First-principles data

When AgCrTiS4 in #3 is calculated with r²SCAN, the antiferromagnetic ordering temperature is 47 K, the mean-field transition temperature T_MF is 73 K, the Θ_CW is 31 K, the spin-wave bandwidth is 17 meV, the maximum magnon velocity v_max is 3.5 km s⁻¹ and the minimum spin-wave velocity is 1.8 km s⁻¹.
When Al2Se3 in #44 is calculated with r2SCAN+rVV10, the Al 3p electron count per atom (filled states) is 1.6, the Se 4p electron count per atom (filled states) is 4.6 and the selenium 4p band centre (filled states only, valence band top at zero) is -3.15 eV.
When a lithium-site vacancy (V_Li) in Li2HfF6 in #162 is calculated with r2SCAN with HSE06 band edges, the (0/+1) thermodynamic transition level above the valence band edge is 0.67 eV, the (0/+1) thermodynamic transition level below the conduction band edge is 9.24 eV, the (-1/0) thermodynamic transition level above the valence band edge is 1.35 eV and the (-1/0) thermodynamic transition level below the conduction band edge is 8.55 eV.
We ran r²SCAN on Hf2Ni2Sn in #136 and found that its Hf 5d electron count per atom (filled states) is 3.2, its mean energy of the filled hafnium 5d states measured from the Fermi level is -2.65 eV, its Ni 3d electron count per atom (filled states) is 8.8, its mean energy of the filled nickel 3d states measured from the Fermi level is -2.31 eV, its Sn 5s electron count per atom (filled states) is 1.3 and its mean energy of the filled tin 5s states measured from the Fermi level is -8.48 eV.
When Ti2CoZn2 in #139 is calculated with r²SCAN, the bulk modulus B is 119 GPa.
We ran HSE on Na2Ni(NH3)2(NH2)4 in #87 and found that its calculated bandgap is 3.60 eV.
When Ta4ReWCr2 in #25 is calculated with PET-OMat-S (machine-learned potential), the Voigt–Reuss–Hill shear modulus is 85.23 GPa, the polycrystalline Young's modulus (Hill) is 228.1 GPa, the max. Γ phonon freq. (computed cell) is 260.9 cm^-1, the Poisson's ratio (Voigt–Reuss–Hill average) is 0.338, the longitudinal wave velocity of the polycrystalline aggregate is 4.714 km s⁻¹ and the polycrystalline transverse sound velocity is 2.332 km s⁻¹.
We ran r2SCAN+SOC on holes in YScO2S in #99 and found that its (PF/τ)_max (300 K) is 34 ×10¹⁰ W/(m K² s), its (PF/τ)_max (600 K) is 77 ×10¹⁰ W/(m K² s) and its (PF/τ)_max (900 K) is 100 ×10¹⁰ W/(m K² s).
We ran GGA-PBE on NaCl-type SnTe and found that its isotropic shear modulus is 28.0 GPa, its isotropic Young's modulus is 68.2 GPa, its polycrystalline Poisson's ratio ν is 0.220, its elastic stiffness coefficient c11 is 115 GPa, its elastic stiffness coefficient c12 is 3.2 GPa and its elastic stiffness coefficient c13 is 3.2 GPa. In the lab, it shows a shear modulus of 20.8 GPa (isotropic average of measured elastic constants), a Young's modulus of 51.2 GPa (ultrasonic pulse echo), a Poisson's ratio of 0.267 (isotropic average of measured elastic constants), a C11 of 112.5 GPa (298 K) and a C12 of 7.5 GPa (298 K).
We ran r²SCAN on Cr5Ir6Ga in #71 and found that its plasma frequency is 3.10 eV, its rms electron group velocity at E_F is 2.39 ×10⁵ m/s, its product of resistivity and mean free path is 13.4 ×10⁻¹⁶ Ω m², its smallest principal plasma frequency is 2.35 eV, its ħω_p (max) is 3.55 eV and its ρλ along the most favorable axis is 10.4 ×10⁻¹⁶ Ω m².
When In3SnBr5 in #19 is calculated with r2SCAN+rVV10, the bulk modulus B is 21 GPa.
We ran r2SCAN+U on K4U3PuO12 in #12 and found that its avg. Bader charge (K) is 0.85 e, its avg. Bader charge (U) is 2.89 e, its avg. Bader charge (Pu) is 2.48 e and its avg. Bader charge (O) is -1.22 e.
We ran MACE-MPA-0 (machine-learned potential) on LaZr2Al in #63 and found that its ΔH_f is -0.18 eV per atom.
When CuAu-type NaBi(110) is calculated with r2SCAN+rVV10, the work function is 3.51 eV.
When spinel Ge3N4 (under uniaxial strain of +1% in the [001] direction) is calculated with GW (G₀W₀@HSE06), the calculated smallest direct gap is 3.579 eV.
When IrPtP in #14 is calculated with r²SCAN, the real permittivity ε′ at 633 nm is 6.0 and the imaginary part of the dielectric constant at a wavelength of 633 nm is 31.
We ran r²SCAN on CuSnAsS4 in #74 (remark: has imaginary modes) and found that its min. phonon freq. (imag. as negative) is -75 cm^-1 and its phonon cutoff frequency is 358 cm^-1.
We ran MACE-MPA-0 (machine-learned potential) on chalcopyrite ZnGeAs2 (under uniaxial strain of +0.8% in the [100] direction) and found that its ΔE vs. the undeformed cell is 0.236 meV atom⁻¹ and its axial stress under uniaxial loading (tensile positive) is 0.406 GPa.
When an indium-on-selenium antisite (In_Se) in chalcopyrite AgInSe2 in #122 (in the growth limit that most favours this defect) is calculated with r2SCAN+rVV10 with HSE06 band edges, the E_f(q = +3, E_F = E_VBM) is 1.81 eV, the E_f(q = +2, E_F = E_VBM) is 1.80 eV, the E_f(q = +1, E_F = E_VBM) is 1.83 eV, the E_f(q = 0, E_F = E_VBM) is 2.66 eV and the E_f(q = -1, E_F = E_VBM) is 3.85 eV.
We ran HSE on As on N's site next to Cd on Ga's site in wurtzite GaN in P63mc (remark: As_N–Cd_Ga(+3) can rearrange into a lower defect; As_N–Cd_Ga can rearrange into a lower defect) and found that its (+1/+3) thermodynamic transition level above the valence band edge is 0.41 eV and its (+1/+3) thermodynamic transition level below the conduction band edge is 2.78 eV.
When Nb2Mo3(110) in #123 (4.5 Å thick) is calculated with r2SCAN+SOC (remark: doubtful: it includes the strain energy of another functional's geometry), the surface energy is 2.82 J/m^2.
We ran r²SCAN on BaPdAgCd in #160 (in the BaPdAgIn lattice) and found that its ab-plane electron-phonon resistivity at room temperature is 14.52 μΩ·cm, its c-axis electron-phonon resistivity at room temperature is 53.52 μΩ·cm, its electron-phonon coupling parameter is 0.338 and its electron mean free path (EMFP) at room temperature is 10.07 nm.
When amorphous Si0.24B0.55N0.21 (2.446 g/cc) is calculated with r2SCAN+rVV10 (remark: a learned potential made the glass; the alloy has partly unmixed; this method failed its lab check; its conductivities tend to be low), the κ_AF(300 K) is 1.06 W m⁻¹ K⁻¹ and the thermal diffusivity (300 K) is 0.483 mm²/s.
We ran r2SCAN+U on A-site-ordered perovskite BiCu3Cr4O12 and found that its E_above_hull is 1 meV atom⁻¹, its volumetric mass density is 6.81 g/cc and its formation enthalpy with spin-orbit coupling is -1.645 eV per atom.